formula & space group & case & functional & result & observed \\
\hline
Ru2CeSi2 & I4/mmm & - & BLYP & C33 147 GPa; C44 60.7 GPa; C66 98.9 GPa & C33 = 121.5 GPa (tetragonal ThCr2Si2-type, 300 K, elastic constants reported in earlier work) \\
ScY4La4 & I4/mmm & - & DFT (PBEsol) & C33 56.99 GPa; C44 30.65 GPa; ν_VRH 0.266; longitudinal acoustic velocity (polycrystalline average) 3.383 km s⁻¹; transverse sound velocity v_t of the polycrystalline aggregate 1.911 km s⁻¹; Debye temperature derived from elastic moduli 199.8 K & - \\
lithium azide (LiN3) & C2/m & - & r2SCAN0 & C33 155 GPa; C44 4.3 GPa; C66 22.1 GPa & - \\
CaScTaAu2 & I-4m2 & - & DFT (PBEsol) & C33 131.6 GPa; C44 24.39 GPa; unscreened plasma energy averaged over polarisation directions 1.509 eV; basal-plane Drude plasma energy ħω_p 1.434 eV; Drude plasma frequency for light polarized along c 1.649 eV; orientation-averaged ρλ product 41.79 10⁻¹⁶ Ω m² & - \\
Mg2Si & Fm-3m & - & r2SCAN+D4 & C33 130 GPa; C44 51.5 GPa; C66 51.5 GPa & C44 = 46.4 GPa (single crystal, 298 K, adiabatic) \\
titanium dodecaberyllide (TiBe12) & I4/mmm & - & HSE06 hybrid DFT & C33 331 GPa; C44 140 GPa; C66 124 GPa & - \\
CdGeSe2 & P4/mmm & - & HSE06 hybrid DFT & C33 144.2 GPa; C44 27.77 GPa; ν_VRH 0.264; longitudinal acoustic velocity (polycrystalline average) 4.284 km s⁻¹; transverse sound velocity v_t of the polycrystalline aggregate 2.425 km s⁻¹; Debye temperature derived from elastic moduli 284.2 K & - \\
Mg4Y3Sr & P4/mmm & - & DFT (PBEsol) & C33 47.25 GPa; C44 31.73 GPa; ν_VRH 0.280; longitudinal acoustic velocity (polycrystalline average) 4.287 km s⁻¹; transverse sound velocity v_t of the polycrystalline aggregate 2.371 km s⁻¹; Debye temperature derived from elastic moduli 258.0 K & - \\
titanium tin carbide MAX phase & - & - & r2SCAN meta-GGA & C33 278 GPa; C66 96.0 GPa & - \\
Al5Cu2Ta & I4/mmm & under 6 GPa pressure & DFT (PBEsol) & C33 155.2 GPa; C44 105.8 GPa; ν_VRH 0.340; longitudinal acoustic velocity (polycrystalline average) 5.844 km s⁻¹; transverse sound velocity v_t of the polycrystalline aggregate 2.880 km s⁻¹; Debye temperature derived from elastic moduli 402.0 K & - \\
Bi2Sc3 & R-3m & - & DFT (PBEsol) & C33 99.38 GPa; C44 34.93 GPa; ν_VRH 0.294; longitudinal acoustic velocity (polycrystalline average) 3.525 km s⁻¹; transverse sound velocity v_t of the polycrystalline aggregate 1.904 km s⁻¹; Debye temperature derived from elastic moduli 213.3 K & - \\
half-Heusler niobium iron antimonide & - & - & AM05 & C33 345 GPa; C44 71.9 GPa; C66 71.9 GPa & - \\